Simulation summary

* perovskite YRuO$_3$: DFT-HSE06 largest sphere-integrated Ru moment magnitude 0.62 μ_B [observed: ordered moment 0.33 μB (for Ru, 1.7 K, neutron powder diffraction)]
* Ni2P5O15 [P2/c]: DFT-HSE06 largest sphere-integrated Ni moment magnitude 1.96 μ_B
* monoclinic LiTl$_2$IrO$_6$ [C2/m]: DFT-HSE06 largest sphere-integrated Ir moment magnitude 0.90 μ_B, largest sphere-integrated O moment magnitude 0.14 μ_B
* Ba7Ca2Mn3V2O20 [R-3m]: DFT-HSE06 largest sphere-integrated Mn moment magnitude 2.59 μ_B
* orthorhombic Rb$_2$AgBrF$_3$ [Amm2]: DFT-HSE06 largest sphere-integrated Ag moment magnitude 0.49 μ_B, largest sphere-integrated Br moment magnitude 0.14 μ_B, largest sphere-integrated F moment magnitude 0.11 μ_B
* triclinic Li$_4$Ni$_5$O$_{10}$ [P$\bar{1}$]: DFT-HSE06 largest sphere-integrated Ni moment magnitude 1.69 μ_B, largest sphere-integrated O moment magnitude 0.13 μ_B
* RbKAgF4 [Cmcm]: DFT-HSE06 largest sphere-integrated Ag moment magnitude 0.62 μ_B, largest sphere-integrated F moment magnitude 0.12 μ_B
* Ba2ZrMoO6 [I4/mmm]: DFT-HSE06 largest sphere-integrated Mo moment magnitude 1.04 μ_B